Compound  Space group  Case  Functional  Calculated minimum direct band gap [eV]  experiment
ordered PbHf0.5Zr0.5O3  Fm-3m  -  LAK  3.117  -
AgCuS  Cmcm  (010)-oriented surface, 13.5-Å-thick slab  DFT (PBEsol)  0.674  bulk AgCuS (room-temperature orthorhombic (beta), Cmc21): band gap = 1.25 eV (powder, 300 K, diffuse reflectance)
CdMgC2S6  R-3  +1% biaxial strain in the (0001) plane, other dimensions held  HSE06@PBE  2.263  -
ordered In0.5Al0.5P  P-4m2  -  HSE06@PBE  2.538  In0.5Al0.5P (zincblende random alloy, F-43m): smallest direct gap = 2.6 eV (film, low-temperature optical absorption)